Calculated properties

* Cu(111) on HfO2(210) (polar orthorhombic hafnia structure): r2SCAN+rVV10 (remark: this method failed a lab check: a work of adhesion's change between two substrates) work of separation 1.12 J/m², work of adhesion (at most twice the metal's surface energy) 1.12 J/m², contact angle 113 degrees
* ScZrAl4 (space group F-43m): r2SCAN unscreened plasma energy of free electrons 2.82 eV, lowest plasmon 15.78 eV, sunlight absorbed by an opaque piece 41 %, daylight through a 10 nm film 14 %, mean interband ε2 from 800 to 2500 nm 32
* NbRu3 (space group I4/mmm), constrained to the NbAl3 lattice: r2SCAN resistivity times mean free path, ρλ (in the basal plane) 6.385 10⁻¹⁶ Ω m², resistivity times mean free path, ρλ (along c) 4.579 10⁻¹⁶ Ω m²
* Y4Ni4Ga (space group C2/m): r2SCAN formation energy -0.46 eV per atom
* CsRhSeS (space group R3m): PBEsol computed band gap 0.84 eV
* CeMg2H7 (space group P41212), at 300 K: r2SCAN median free path (heat carriers) 54 nm, median speed (heat carriers) 3.1 km/s, median lifetime (heat carriers) 16 ps
* Fe2CrAl (space group P4/mmm): r2SCAN unscreened plasma energy of free electrons 3.28 eV, lowest plasmon 17.42 eV, sunlight absorbed by an opaque piece 42 %, daylight through a 10 nm film 16 %, width of hyperbolic range 0.00 eV, mean interband ε2 from 800 to 2500 nm 41
* ThI2Cl2 (space group C2/m): r2SCAN+rVV10 volume 37.8 Å³ per atom
* Ba2PdAu4Ge3 (space group P-4m2): r2SCAN field gradient's asymmetry (Ba) 0.99, quadrupole coupling size (Ba) 5.47 MHz, highest NQR line (Ba) 3.15 MHz, field gradient Vzz (Pd) 4.32 ×10²¹ V/m², field gradient's asymmetry (Pd) 0.00
* Hf3Cu4Sn4 (space group I-42m): r2SCAN interband onset 0.61 eV, sunlight absorbed by an opaque piece 48 %, daylight through a 10 nm film 24 %, width of hyperbolic range 0.00 eV, mean interband ε2 from 800 to 2500 nm 16
* MnC2O6 (space group R-3), nanosheet, 4 layers thick: rVV10 magnetic moment 0.33 μB per atom
* ZnBr2 (space group I41/acd), v_Br defect, 32g (0.01, -0.0, 0.88): r2SCAN+rVV10 with HSE06 band edges zero phonon line (hole capture at charge -1) 2.46 eV, relaxation energy (hole capture at charge -1) 0.75 eV, mean phonon energy (hole capture at charge -1) 23 meV, lower bound on the Huang Rhys factor (hole capture at charge -1) 32.9, classical barrier to nonradiative capture (hole capture at charge -1) 0.97 eV, emission peak if radiative (hole capture at charge -1) 1.71 eV
* 1T-PtS2: vdW-DF3-opt2 (remark: doubtful: it relaxed to a cell whose proportions differ from the given one's by over 8%) lowest optical phonon at the zone centre (negative if imaginary) 289.9 cm⁻¹
* Suzuki phase Na6CdCl8, v_Cl defect, 24e (0.24, 0, 0), under optimal growth conditions for forming this defect: r2SCAN with HSE06 band edges (remark: further charges may be stable) formation energy with Fermi level at valence band top (charge +1) -2.12 eV, formation energy with Fermi level at valence band top (charge 0) 1.96 eV, formation energy with Fermi level at valence band top (charge -1) 6.01 eV
* SrCuAs (space group P63/mmc), H_i defect: DD-RSH-CAM transition level above valence band (0/-1) 0.00 eV, transition level below conduction band (0/-1) 0.64 eV
* thortveitite-type In2Si2O7(010) grown on hexagonal SrCuAs(0001): r2SCAN+rVV10 work of separation 2.41 J/m², shortest distance across 2.27 Å, interface dipole 3.37 eV
* Sr3GeCl2 (space group Immm): HSE06 computed least direct gap 0.48 eV, computed band gap with spin-orbit coupling 0.40 eV, computed least direct gap with spin-orbit coupling 0.48 eV
* Ni4Al3Ge (space group R3): r2SCAN absorption of a small sphere in water (400 to 700 nm) 13 μm²/μm³, absorption of a small sphere in water (700 to 1350 nm) 5.1 μm²/μm³
* MnPd8Sn2 (space group Immm): r2SCAN states at the Fermi level 0.33 per eV per atom
* Ni3GaP3 (space group Pmm2): r2SCAN+rVV10 density 5.35 g/cm³, energy above competing phases 57 meV/atom, cohesive energy 4.52 eV/atom, states at Fermi level 0.46 per eV per atom
* Ta3Zn4 (space group I4/mmm): r2SCAN colour CIELAB (L*) 76, colour CIELAB (a*) 0.00, colour CIELAB (b*) 1, colour CIELAB (C*) 1
* Cu2TeSe3 (space group Cc): r2SCAN lattice thermal conductivity in its best direction at 300 K by the Boltzmann equation in r2SCAN 1.12 W/(m K)
* Ag6CdTe4 (space group I-42m): r2SCAN+rVV10 sunlight absorbed by an opaque piece 61 %, daylight through a 10 nm film 34 %, width of hyperbolic range 0.00 eV, mean interband ε2 from 800 to 2500 nm 3.5
* In (space group Cmcm): vdW-DF-C09 density of states within about 0.2 eV of the Fermi level 0.456 states/eV per atom, Drude plasma energy (mean over directions) 9.747 eV, resistivity times mean free path, ρλ (mean over directions) 7.781 10⁻¹⁶ Ω m², energy relative to the I4/mmm structure 3.35 meV/atom; vs lab value: In (I4/mmm): plasma energy = 10.9 eV (unrestricted Drude plus two-Lorentz fit)